DFT results

## CaCdPb [#189]
HSE06 results
calculated band gap: 0.00 eV

## moschelite (HgI), under an applied pressure of 1 GPa
LDA (VWN) results
calculated band gap: 1.05 eV
measured: HgI (I4/mmm): band gap 2.37 eV (at 300 K, by optical absorption, on a single crystal)

## TiWCuNi [F-43m], on the lattice of TiWMoNi
PBEsol results
calculated band gap: 0.00 eV

## YSbO2S [#13]
PBE results
ρ: 4.52 g/cm^3
energy relative to the most stable decomposition products: 4 meV per atom
cohesive energy: 5.34 eV atom⁻¹